Computed values

We ran PBEsol+DMFT on MnAl3 (P42/mnm) and found that its coefficient of the T-linear term in the electronic heat capacity is 17.600 mJ/(mol K²).
We ran PBEsol+DMFT on MoWPt4 (C2/m) (-1.6% biaxial strain in the (100) plane) and found that its coefficient of the T-linear term in the electronic heat capacity is 8.898 mJ/(mol K²).
We ran PBEsol+DMFT on Fe2IrRuTi2Zn2 (P-4m2, #115) and found that its coefficient of the T-linear term in the electronic heat capacity is 64.080 mJ/(mol K²).
When intermetallic Zr2RuIn (P4/mmm, #123) is calculated with PBEsol+DMFT, the coefficient of the T-linear term in the electronic heat capacity is 8.116 mJ/(mol K²).
We ran PBEsol+DMFT on intermetallic InTi2Mo (P4/mmm, #123) and found that its coefficient of the T-linear term in the electronic heat capacity is 7.760 mJ/(mol K²).
We ran PBEsol+DMFT on intermetallic SrLaRu2Pb2 (P4mm, #99) and found that its coefficient of the T-linear term in the electronic heat capacity is 13.608 mJ/(mol K²).
When CrPt (P4/mmm) is calculated with PBEsol+DMFT, the coefficient of the T-linear term in the electronic heat capacity is 21.64 mJ/(mol K²).
When a (001) slab of intermetallic NiPt (I41/amd, #141) (7.6 Å slab) is calculated with PBEsol+DMFT, the coefficient of the T-linear term in the electronic heat capacity is 15.004 mJ/(mol K²).
When Co2GeLaN (Cmcm, #63) is calculated with PBEsol+DMFT, the coefficient of the T-linear term in the electronic heat capacity is 25.500 mJ/(mol K²).
When intermetallic Hf3Nb3Ir2 (Pmm2, #25) is calculated with PBEsol+DMFT, the coefficient of the T-linear term in the electronic heat capacity is 16.208 mJ/(mol K²).
When CsCl-type RhZn is calculated with PBEsol+DMFT, the coefficient of the T-linear term in the electronic heat capacity is 2.556 mJ/(mol K²).
We ran PBEsol+DMFT on 1T-PdTe2 and found that its coefficient of the T-linear term in the electronic heat capacity is 3.525 mJ/(mol K²). In experiments on PdTe2 (P-3m1), the Sommerfeld coefficient is 6 mJ/(mol K²) (from 0.4 to 3 K, from the normal state's heat capacity, on a single crystal).
When intermetallic MgRh2Al (P4/mmm, #123) is calculated with PBEsol+DMFT, the coefficient of the T-linear term in the electronic heat capacity is 2.912 mJ/(mol K²).
When MoSbO5 (C2/c) (at 4 GPa) is calculated with PBEsol+DMFT, the coefficient of the T-linear term in the electronic heat capacity is 5.180 mJ/(mol K²).
We ran PBEsol+DMFT on intermetallic Hf3VFe4 (P4/mmm, #123) and found that its coefficient of the T-linear term in the electronic heat capacity is 26.712 mJ/(mol K²).
When Ti2MoGe2Si4 (C222) is calculated with PBEsol+DMFT, the coefficient of the T-linear term in the electronic heat capacity is 6.741 mJ/(mol K²).
We ran PBEsol+DMFT on intermetallic TiCoCu (I4mm, #107) ((001) plane strained biaxially by +2.4%) and found that its coefficient of the T-linear term in the electronic heat capacity is 11.343 mJ/(mol K²).
We ran PBEsol+DMFT on NbS2 (P42/mnm) (at 2.5 GPa) and found that its coefficient of the T-linear term in the electronic heat capacity is 3.927 mJ/(mol K²). In the lab, NbS2 (phase not stated) at ambient pressure shows a Sommerfeld coefficient of 10.71 mJ/(mol K²).
We ran PBEsol+DMFT on intermetallic CoNiAl6 (R3m, #160) and found that its coefficient of the T-linear term in the electronic heat capacity is 21.072 mJ/(mol K²).
When intermetallic Ta2WRu (Fm-3m, #225) is calculated with PBEsol+DMFT, the coefficient of the T-linear term in the electronic heat capacity is 2.880 mJ/(mol K²).
When Rh3NiGa2 (P-3m1) (-3% uniaxial strain along [1-100], other dimensions held) is calculated with PBEsol+DMFT, the coefficient of the T-linear term in the electronic heat capacity is 26.136 mJ/(mol K²).
When a (100) slab of Ti2VSi2 (titanium vanadium silicide) (P4/mbm, #127) (9.6 Å slab) is calculated with PBEsol+DMFT, the coefficient of the T-linear term in the electronic heat capacity is 22.125 mJ/(mol K²).
We ran PBEsol+DMFT on YNi (Pm-3m) and found that its coefficient of the T-linear term in the electronic heat capacity is 3.852 mJ/(mol K²).
When a (10-10) slab of intermetallic Ca2RhZn3 (P63/mmc, #194) (4.6 Å slab) is calculated with PBEsol+DMFT, the coefficient of the T-linear term in the electronic heat capacity is 8.052 mJ/(mol K²).
We ran PBEsol+DMFT on a (100) film of Sr2NiO3Cl (about 8 Å thick) and found that its coefficient of the T-linear term in the electronic heat capacity is 47.642 mJ/(mol K²).
When Y5Nb2O12 (C2/m) (+1% biaxial strain in the (001) plane) is calculated with PBEsol+DMFT, the coefficient of the T-linear term in the electronic heat capacity is 4.58 mJ/(mol K²).
We ran PBEsol+DMFT on RhCo2Al4 (R-3m) and found that its coefficient of the T-linear term in the electronic heat capacity is 15.666 mJ/(mol K²).
When intermetallic RuPtAgAl (F-43m, #216) is calculated with PBEsol+DMFT, the coefficient of the T-linear term in the electronic heat capacity is 19.856 mJ/(mol K²).
When intermetallic Pt7Ni (Fm-3m, #225) (+2% biaxial strain in (001), no Poisson relaxation) is calculated with PBEsol+DMFT, the coefficient of the T-linear term in the electronic heat capacity is 32.096 mJ/(mol K²).
When a (0001) slab of intermetallic TaNb2Co9 (R-3m, #166) (12.3 Å slab) is calculated with PBEsol+DMFT, the coefficient of the T-linear term in the electronic heat capacity is 73.61 mJ/(mol K²).
When a (10-10) slab of intermetallic IrCo5 (P-62m, #189) (3.8 Å slab) is calculated with PBEsol+DMFT, the coefficient of the T-linear term in the electronic heat capacity is 186.24 mJ/(mol K²).
We ran PBEsol+DMFT on TiAuZn4 (P6/mmm) and found that its coefficient of the T-linear term in the electronic heat capacity is 8.964 mJ/(mol K²).